First-principles data

Q: What does HSE06 give for C$_{O}$ in α-Li$_5$AlO$_4$ (Wyckoff site 8c, atomic coordinates 0.01, 0.51, 0.75) (remark: further charges may be stable)?
A: The transition level ε(1−/2−) measured from the VBM is 5.67 eV and the transition level ε(1−/2−) measured down from the CBM is 0.96 eV.

Task: estimate the r²SCAN result for the 193Ir Mössbauer spectrum of NiIrVS4 [Imma].
Answer: Ir IS vs. Ir metal -0.72 mm/s

Task: estimate the r²SCAN result for tetragonal TiRh$_5$Ga$_4$ [P4/mmm].
Answer: Im ε$_{inter}$ at ħω = 0.5 eV 53, Im ε$_{inter}$ at ħω = 0.75 eV 45, Im ε$_{inter}$ at ħω = 1 eV 34, Im ε$_{inter}$ at ħω = 1.25 eV 21, Im ε$_{inter}$ at ħω = 1.5 eV 18 and Im ε$_{inter}$ at ħω = 2 eV 19

Q: What does r²SCAN+rVV10 give for a NbTe$_2$(20$\bar{1}$)/CrB$_4$(001) junction?
A: The interfacial work of separation is 1.09 J/m², the d$_{min}$ (film–substrate) is 2.32 angstrom and the contact potential V$_c$ is 0.240 eV.

Task: estimate the r²SCAN result for monoclinic LiGd$_2$IrO$_6$ [P2$_1$/c].
Answer: degree of transport spin polarisation 100 %

Q: What does r²SCAN+D4 give for monoclinic Mg$_2$Hg$_4$Se$_5$S [Cm] ((100)-plane biaxial strain: +1.5%, cell clamped out of plane)?
A: The calculated minimum direct band gap is 0.632 eV.

Task: estimate the HSE12+SOC result for tetragonal HfPdCu [P4/nmm].
Answer: near-Fermi-level density of states (DOS, window half-width ≈ 0.2 eV) 0.258 states/eV per atom

Q: What does EAM (force field) give for monoclinic CoNi$_3$Pd$_2$ [P2/m]?
A: The B$_0$ is 156 GPa.

Task: estimate the HSE06 result for the rhombohedral MgPdF$_6$ (01$\bar{1}$2) surface [R$\bar{3}$] (terminated by F over 2 F, from the bulk band edges).
Answer: surface electron affinity (EA) 6.85 eV

Task: estimate the r²SCAN+rVV10 result for monoclinic NiTeSe [Cm].
Answer: (ρλ)_max (worst transport axis) 41.4 ×10⁻¹⁶ Ω m²

Task: estimate the r²SCAN result for MoSi2-type Hf$_2$Cu [I4/mmm].
Answer: modulus of elasticity in shear 60.5 GPa, tensile modulus 157 GPa, Poisson's coefficient ν 0.29, D$_{calc}$ 12.6 g/cm³, hydrostatic bulk modulus 126 GPa and universal anisotropic index 0.22

Q: What does HSE06 give for hexagonal Sr$_2$(NO$_3$)(OH)$_3$ [P$\bar{6}$2m]?
A: The calculated bandgap is 4.75 eV.

Task: estimate the r²SCAN result for NpCuAsH [P4/nmm].
Answer: Np-projected spin moment magnitude from a calculation with spin-orbit coupling 3.12 μ_B

Task: estimate the HSE06 result for zinc-blende ZnSe [F-43m] (-3% uniaxial strain along [001]).
Answer: calculated bandgap 2.36 eV
In experiments on unstrained ZnSe (zincblende, F-43m), the band gap is 2.7 eV (298 K).

Task: estimate the GGA-PBEsol result for cubic YScRhNi [F$\bar{4}$3m].
Answer: near-Fermi-level density of states (DOS, window half-width ≈ 0.2 eV) 0.590 states/eV per atom, average Fermi velocity 5.627 10⁵ m/s, shear modulus (VRH average) 36.91 GPa, Young's modulus (Voigt–Reuss–Hill average) 100.3 GPa, elastic stiffness c11 164.2 GPa and elastic stiffness c12 94.95 GPa

Q: What does PET-MAD-S 1.6 (machine-learned potential) give for monoclinic TiSiGe [P2/c]?
A: The ΔE$_f$ is -0.45 eV atom⁻¹.

Q: What does r²SCAN give for tetragonal FeAl [P4/mmm]?
A: The iron 3d occupation number per atom is 6.9, the iron 3d band centre (filled states only, Fermi level at zero) is -2.47 eV, the aluminum 3p occupation number per atom is 2.4 and the aluminum 3p band centre (filled states only, Fermi level at zero) is -4.08 eV.

Task: estimate the r²SCAN result for TiCoNi2 [P4/mmm].
Answer: Im ε$_{inter}$ at ħω = 3 eV 27 and Im ε$_{inter}$ at ħω = 5 eV 7.1

Task: estimate the HSE06 result for ZnMnGa4Se8 [C2].
Answer: calculated direct band gap 2.59 eV

Q: What does GGA-PBEsol give for tetragonal NbSbO$_5$ [P4/nmm]?
A: The harmonic average of the effective mass of holes over crystal directions is 2.607 m₀.

Task: estimate the HSE06 + spin-orbit coupling result for electrons in cubic CaF$_2$ [Fm$\bar{3}$m].
Answer: thermoelectric power (TEP) at 900 K with doping of 1e+18 per cubic centimetre -560 μV K⁻¹, thermoelectric power (TEP) at 900 K with doping of 1e+19 per cubic centimetre -363 μV K⁻¹ and thermoelectric power (TEP) at 900 K with doping of 1e+20 per cubic centimetre -177 μV K⁻¹

Q: What does r²SCAN and r²SCAN+rVV10 give for orthorhombic VO$_2$F [Pnma]?
A: The ω$_{LO}$,max is 1115 1/cm.

Q: What does r²SCAN give for Co$_{Rh}$ (12-fold site) in tetragonal Rh$_3$Al [P4/mbm] (substitution level 1/24)?
A: The unit-cell parameter a is 5.203 angstrom, the unit-cell edge length c is 4.030 angstrom, the mean dopant–neighbour distance over the 12 closest atoms is 2.689 angstrom and the volume change per atom is -0.260 %.

Task: estimate the r²SCAN+rVV10 result for triclinic C$_{23}$H$_{14}$O$_3$ [P$\bar{1}$].
Answer: average atomic basin volume of carbon from Bader analysis 10.5 Å³, average atomic basin volume of hydrogen from Bader analysis 6.4 Å³ and average atomic basin volume of oxygen from Bader analysis 17.9 Å³

Task: estimate the PET-MAD-S 1.6 (machine-learned potential) result for triclinic ordered Cs$_{0.5}$Rb$_{0.5}$SbS$_{0.5}$Te$_{1.5}$ [P1].
Answer: B$_0$ 9 GPa

Q: What does r²SCAN+rVV10 with HSE06 band edges give for In$_{Sb}$ in orthorhombic Ba$_2$InSbSe$_5$ [Cmc2$_1$] (in the growth regime where the defect forms most readily) (remark: further charges may be stable; By its imaginary polar vibration the perfect crystal would distort at 0 K, and these numbers are for the undistorted form)?
A: The E$_{form}$ (E$_F$ at midgap) is 0.25 eV.

Task: estimate the GGA-PBE result for chalcopyrite CuInTe$_2$.
Answer: mean atomic volume 31.3 Å3/atom
Measurements on CuInTe2 (I-42d) find a volume of 29.33 Å³/atom (diffraction).

Task: estimate the r²SCAN result for tetragonal Ti$_4$RhIn$_3$ [P4/mmm].
Answer: mean atomic volume 18.0 Å3/atom

Task: estimate the r²SCAN and r²SCAN+rVV10 result for cubic ordered Ga$_{0.75}$Al$_{0.25}$Sb [P$\bar{4}$3m] (remark: signs depend on the cell's orientation).
Answer: electro-optical coefficient r41 -4.02 pm/V

Q: What does r²SCAN give for tetragonal RuAl$_2$ [I4/mmm]?
A: The √⟨u²⟩ per Cartesian component for Ru at 298 K is 0.053 angstrom and the √⟨u²⟩ per Cartesian component for Al at 298 K is 0.067 angstrom.

Q: What does r²SCAN give for monoclinic Li$_3$ScNp$_2$Se$_6$ [C2/m]?
A: The average atomic basin volume of lithium from Bader analysis is 4.1 Å³, the average atomic basin volume of scandium from Bader analysis is 11.1 Å³, the average atomic basin volume of neptunium from Bader analysis is 21.6 Å³ and the average atomic basin volume of selenium from Bader analysis is 35.8 Å³.

Q: What does rVV10 give for tetragonal CdCrSn [P4/nmm]?
A: The near-Fermi-level density of states (DOS, window half-width ≈ 0.4 eV) is 0.671 states/eV per atom, the Γ-point frequency of the computational cell's topmost phonon branch is 219.2 1/cm and the largest local magnetic moment (spin contribution) is 3.187 μ_B.